{"formula": "Ge2Sn4Se5Te", "sg": "P3m1, #156", "xc": "MACE-MPA-0 (machine-learned potential)", "B_0 [GPa]": 22}
{"formula": "WZ indium arsenide", "case": "+2% uniaxial strain along [11-20]", "experiment": "unstrained InAs (F-43m): volume = 27.79 Å³/atom (diffraction)", "xc": "HISS", "V/N [Å^3/atom]": 28.1}
{"formula": "SnP7", "sg": "P21/c, #14", "xc": "r2SCAN", "m_e* (DOS) [m_e]": 2.2, "conduction band effective density of states N_c at 300 K [per cm³]": 8e+19, "gap to the next-higher conduction band [eV]": 0.00, "effective hole mass [m_e]": 0.53, "density-of-states mass m_d* for holes [m_e]": 0.66, "effective density of states in the valence band at 300 K [per cm³]": 1.3e+19}
{"formula": "Cs2HfCl4Br2", "sg": "C2/m, #12", "case": "+3% biaxial strain in the (100) plane", "xc": "optB88-vdW", "V/N [Å^3/atom]": 33.4}
{"formula": "PbMg2H6", "sg": "P4/mmm", "xc": "LAK", "calculated minimum vertical band gap [eV]": 3.633}
{"formula": "LaNpCl6", "sg": "P-6, #174", "xc": "r²SCAN+U", "n(La 5d) per atom summed over filled states": 1.5, "n(La 4f) per atom summed over filled states": 0.2, "centre of gravity of the occupied La 4f states with respect to the top of the valence band [eV]": -2.69, "n(Np 6d) per atom summed over filled states": 1.6, "n(Np 5f) per atom summed over filled states": 4.2, "centre of gravity of the occupied Np 5f states with respect to the top of the valence band [eV]": -0.21}
{"formula": "NaCu4O(PO4)2Cl", "sg": "P21/c", "xc": "HSE06", "largest magnitude of the magnetisation integrated over one Cu-centred atomic sphere [Bohr magnetons]": 0.78, "largest magnitude of the magnetisation integrated over one O-centred atomic sphere [Bohr magnetons]": 0.17}
{"formula": "TiNb5", "sg": "C2/m", "xc": "r2SCAN", "main component V_zz of the EFG tensor at Ti [×10²¹ V/m²]": -0.87, "quadrupole asymmetry parameter for titanium": 0.44, "magnitude of e²qQ/h at the Ti site [MHz]": 5.20, "highest ν_NQR(Ti) [MHz]": 1.09}
{"formula": "manganese sulfite (MnSO3)", "sg": "R-3, #148", "xc": "r²SCAN+U", "Pugh's ratio B/G": 2.51, "v_l [km/s]": 5.49, "v_t [km/s]": 2.80, "average speed of sound [km/s]": 3.13, "Debye temperature [K]": 397, "lower limit of lattice thermal conductivity [W/(m K)]": 1.1}
{"formula": "EuMgAg5", "sg": "I-4m2", "xc": "r2SCAN", "Eu atomic magnetic moment μ(Eu) [Bohr magnetons]": 6.84}
{"formula": "Rb2PtI6", "sg": "Fm-3m", "case": "electrons", "xc": "r²SCAN + spin-orbit coupling", "remark": "The undoped crystal's own electrons and holes change the coefficient by 10 μV/K or more up to 10¹⁹ per cm³ at 600 K and up to 10¹⁹ at 900 K, and the second set's often at heavier doping and lower temperature too. Those values hang on the gap, and on giving electrons and holes the same relaxation time. r2SCAN usually makes a gap too narrow. HSE06 gives these bands a gap of 0.91 eV", "maximum power factor divided by relaxation time at 300 K [×10¹⁰ W/(m K² s)]": 7.1, "maximum power factor divided by relaxation time at 600 K [×10¹⁰ W/(m K² s)]": 19, "maximum power factor divided by relaxation time at 900 K [×10¹⁰ W/(m K² s)]": 29}
{"formula": "non-crystalline 67.5SiO2-32.5Al2O3 (mol%)", "xc": "r²SCAN with HSE06's shift", "remark": "a learned potential made the glass", "calculated optical gap E_opt from Tauc extrapolation [eV]": 6.215, "refractive index (633 nm)": 1.551}
{"formula": "Mg6SnAl", "sg": "P4/mmm, #123", "xc": "PET-MAD-S 1.6 (machine-learned potential)", "heat of formation [eV per atom]": -0.08}
{"formula": "Ag2CuPO4", "sg": "P1", "case": "-0.8% uniaxial strain along [001]", "xc": "HSE06", "calculated E_gap [eV]": 1.63}
{"formula": "Cs2RbBr3", "sg": "P-3m1, #164", "xc": "HSE06+BSE", "binding energy of the first direct exciton [eV]": 0.906, "lowest bright exciton energy [eV]": 4.503, "refractive index at 589 nm including excitonic effects": 1.777}
{"formula": "Ti3Pd8Zn2Sn3", "sg": "Pm-3m, #221", "xc": "r2SCAN", "heat of formation [eV per atom]": -0.59}
{"formula": "Rb2Co3Se4", "sg": "Fmmm, #69", "xc": "r²SCAN+rVV10", "m_h* (∥ b) [m_e]": 4.1, "hole mass along the a-axis [m_e]": 5.6}
{"formula": "YVO4", "sg": "I41/amd", "case": "holes", "xc": "HSE06 + spin-orbit coupling", "maximum power factor divided by relaxation time at 300 K [×10¹⁰ W/(m K² s)]": 13, "maximum power factor divided by relaxation time at 600 K [×10¹⁰ W/(m K² s)]": 37, "maximum power factor divided by relaxation time at 900 K [×10¹⁰ W/(m K² s)]": 53}
{"formula": "La2YBiTe2", "sg": "Imm2, #44", "case": "+2.4% uniaxial strain along [001], other dimensions held", "xc": "HSE06", "calculated E_gap [eV]": 0.00}
{"formula": "interface between ZrSi2 and Cd2SeTe (110)", "xc": "r2SCAN", "specific interfacial energy [J m-2]": 0.317}
{"formula": "ordered Mg0.5Zn0.5Te", "sg": "P-4m2, #115", "case": "tellurium-site vacancy (V_Te)", "xc": "DD-RSH-CAM", "remark": "further charges may be stable", "(2+/0) transition level above the valence band [eV]": 1.51, "(2+/0) transition level below the conduction band [eV]": 1.61, "(0/2−) transition level above the valence band [eV]": 2.57, "(0/2−) transition level below the conduction band [eV]": 0.55}
{"formula": "2H-copper indium oxide", "sg": "P63/mmc, #194", "case": "at 600 K", "xc": "r2SCAN", "lattice thermal conductivity [W/(m K)]": 13, "isotopically pure lattice thermal conductivity [W/(m K)]": 13, "lattice thermal conductivity at a grain size of 100 nm [W/(m K)]": 7.6, "phonon thermal diffusivity [mm²/s]": 4.6, "C_V [MJ/(m³ K)]": 2.85, "anharmonic phonon linewidth as a percentage of phonon frequency (weighted by heat capacity)": 2.6}
{"formula": "Ra2NiCl6", "sg": "Fm-3m, #225", "xc": "r²SCAN+U+rVV10", "quadrupole asymmetry parameter for chlorine": 0.00, "magnitude of e²qQ/h at the Cl site [MHz]": 6.07, "highest ν_NQR(Cl) [MHz]": 3.03}
{"formula": "GdTc4Ge2", "sg": "Cmmm, #65", "xc": "r2SCAN", "plasma frequency [eV]": 3.16, "root-mean-square Fermi velocity [×10⁵ m/s]": 3.12, "product of electrical resistivity ρ and carrier mean free path λ [×10⁻¹⁶ Ω m²]": 17.3, "min. plasma freq. [eV]": 1.67, "Drude plasma energy (maximum over directions) [eV]": 3.93, "product of resistivity and electron mean free path along the most favourable axis [×10⁻¹⁶ Ω m²]": 11.4}
{"formula": "CoNiAgIr", "sg": "Pmm2, #25", "case": "-1% uniaxial strain along [010]", "xc": "r2SCAN", "cell parameter a [Å]": 2.719, "unit-cell parameter b [Å]": 4.173, "lattice parameter c [Å]": 4.809, "density [g cm⁻³]": 12.71, "⟨d_NN⟩ [Å]": 2.544, "shortest bond length from Ni to its first coordination sphere [Å]": 2.478}
{"formula": "bismuth indate (BiInO3)", "sg": "Pnma, #62", "case": "holes", "xc": "HSE06 + spin-orbit coupling", "Seebeck coefficient at 600 K and a carrier concentration of 1e+18 cm⁻³ [μV K⁻¹]": 771, "Seebeck coefficient at 600 K and a carrier concentration of 1e+19 cm⁻³ [μV K⁻¹]": 573, "Seebeck coefficient at 600 K and a carrier concentration of 1e+20 cm⁻³ [μV K⁻¹]": 376, "Seebeck coefficient at 600 K and a carrier concentration of 1e+21 cm⁻³ [μV K⁻¹]": 186}
{"formula": "SrLaSe2", "sg": "R-3m, #166", "xc": "r²SCAN+rVV10", "Re ε_r at 633 nm wavelength": 0.94, "ε_2 at 633 nm": 2.1}
{"formula": "C10H7N3O5Zn", "sg": "Cc", "xc": "r²SCAN+rVV10", "c-axis electron effective mass [m_e]": 1.7, "conduction-band effective mass along the bc-plane normal [m_e]": 21}
{"formula": "interface between YIr and O-terminated diamond (001)", "xc": "r²SCAN with HSE06 band edges", "remark": "this method failed its lab check", "electron Schottky barrier [eV]": 4.81, "hole Schottky barrier [eV]": 0.49}
{"formula": "BaAgGa", "sg": "P4/nmm, #129", "xc": "HSE06", "electronic density of states near the Fermi level (within about 0.2 eV) [states/eV per atom]": 0.560, "G_VRH [GPa]": 9.18, "Young's modulus (Voigt–Reuss–Hill average) [GPa]": 23.68, "C11 [GPa]": 51.44, "C12 [GPa]": 9.18, "C13 [GPa]": 17.03}
{"formula": "Ba2AuGa2", "sg": "C2/c, #15", "xc": "r2SCAN", "elastic constant C46 [GPa]": -1.7}
{"formula": "zirconium phosphite (Zr(HPO3)2)", "sg": "P-3, #147", "case": "holes", "xc": "r²SCAN + spin-orbit coupling", "maximum power factor divided by relaxation time at 300 K [×10¹⁰ W/(m K² s)]": 10, "maximum power factor divided by relaxation time at 600 K [×10¹⁰ W/(m K² s)]": 20, "maximum power factor divided by relaxation time at 900 K [×10¹⁰ W/(m K² s)]": 26}